| Compound | Symmetry | Case | Theory | Calculated band gap [eV] | observed |
|---|---|---|---|---|---|
| YPtSb | F-43m | on the r2SCAN structure | LC-ωPBE | 4.47 | band gap 0.16 eV (high-temperature resistivity) |
| K2ThBr6 | P21/c | - | HSE06 | 5.57 | - |
| cubic cesium lithium gallium fluoride (Cs₂LiGaF₆) | No. 225 | - | LDA | 5.96 | - |
| monoclinic rubidium lithium zinc oxide (RbLiZn₃O₄) | No. 8 | - | HSE06 | 3.43 | - |
| LuNiₓMn₁₋ₓO₃ (x = 0.25) | No. 14 | configurationally random alloy | HSE06 | 1.47 | - |
| C12H12Cl2CuN4O10 | P-1 | - | HSE06 | 4.19 | - |
| tetragonal BeCdGe₂As₄ | No. 82 | - | HSE06 | 1.04 | - |
| wurtzite-derived Zn₂PN₃ | - | - | PBEsol | 2.67 | band gap 4.2 eV (powder, N K-edge X-ray emission and absorption spectroscopy) |
| FeSbSe | Pmn21 | - | HSE06 | 0.00 | - |
| triclinic C₄H₁₂F₄O₂Se₂Sn₂ | No. 2 | ε_[100] = -2.4%, uniaxial | ωB97X | 9.27 | - |
| B1 CdTe | - | - | r²SCAN+rVV10 | 0.00 | CdTe (phase not stated): band gap 1.55 eV (77 K) |
| tetragonal CuCm₂O₄ | No. 139 | - | r²SCAN+U | 0.00 | - |
| triclinic C₁₂H₁₀BiBr₃N₂ | No. 2 | - | HSE06 | 2.97 | - |
| tetragonal intermetallic ScIn | No. 123 | - | r2SCAN | 0.00 | - |
| monoclinic TlS | No. 15 | - | HSE06 | 1.21 | TlS (I4/mcm): band gap 0.9 eV |
| monoclinic Na₂NiCl₂F₂ | No. 12 | - | HSE06 | 4.67 | - |